{"compound": "rubidium calcium cerium oxide Rb2CaCeO4", "space_group": "No. 10", "method": "DFT-r2SCAN", "electron effective mass m_e* along the b direction [m₀]": 11}
{"compound": "Ni2TaAl", "space_group": "Fm-3m", "system": "(111) surface, ending in half a plane of Al over Ni", "method": "DFT-r2SCAN", "change in distance of the outermost Al atoms from the slab midplane on relaxation [Å]": -0.22}
{"compound": "apatite calcium fluoride phosphate", "method": "DFT-r2SCAN", "remark": "without LO-TO splitting", "highest Γ-point phonon frequency [cm⁻¹]": 1134}
{"compound": "MnTiF6", "space_group": "Fm-3m", "method": "TASK", "net spin moment [μ_B/atom]": 0.6}
{"compound": "monoclinic Ba2BiSbO6", "method": "DFT-r2SCAN", "Fröhlich α (holes)": 2.81, "polaron binding energy for holes [meV]": 164, "m_pol (holes) [m₀]": 1.9, "effective LO phonon energy ħω_LO [meV]": 56}
{"compound": "Cu2ZnSnSe3S", "space_group": "Cm", "method": "DFT-r2SCAN", "calculated fundamental gap including spin–orbit effects [eV]": 0.00, "experiment": "Cu2ZnSn(S0.25Se0.75)4 (alloy, kesterite, I-4): optical gap 1.1 eV (film, solar cell absorber, S/(S+Se) ratio by EDS, external quantum efficiency)"}
{"compound": "CsTl2IF2", "space_group": "No. 11", "method": "r²SCAN+rVV10", "avg. Bader charge (Cs) [e]": 0.86, "avg. Bader charge (Tl) [e]": 0.72, "avg. Bader charge (I) [e]": -0.67, "avg. Bader charge (F) [e]": -0.81}
{"compound": "sodium copper zirconium selenide Na2Cu2ZrSe4", "space_group": "No. 12", "system": "constrained to the Na2Cu2ZrS4 lattice", "method": "SevenNet-0 (machine-learned potential)", "minimum optical phonon frequency ω_min at the Γ point (imaginary modes negative) [cm⁻¹]": 57.59}
{"compound": "Eu2BN2I", "space_group": "R-3m", "method": "r²SCAN shifted to the HSE06 gap", "calculated E_onset − E_g [eV]": 0.41, "photon energy at which the direct absorption coefficient reaches 10 μm⁻¹ [eV]": 2.50, "α_dir(589 nm) [per μm]": 0.81, "ideal solar conversion efficiency of a 0.5 micron thick PV cell without phonon-assisted absorption [%]": 17.7}
{"compound": "Si", "system": "Pt migration by the interstitial mechanism, diamond-cubic, charge 0", "method": "CCSD(T) embedded in RPA+", "activation energy for 3D migration [eV]": 0.22}
{"compound": "scandium boride ScB4", "space_group": "No. 127", "method": "DFT-r2SCAN", "phonon cut-off frequency ν_max [cm⁻¹]": 1371, "average phonon frequency [cm⁻¹]": 582, "Θ_D from the first moment of the phonon DOS [K]": 1116, "max. phononic bandgap width [cm⁻¹]": 155, "phonon zero-point energy E_ZP [meV per atom]": 108.2, "isochoric specific heat capacity (298 K) [J/g·K]": 0.803}
{"compound": "zinc-blende ZnS", "space_group": "F-43m", "method": "DFT-r2SCAN", "atomic volume [Å^3/atom]": 20, "experiment": "volume 20.51 Å³/atom (diffraction)"}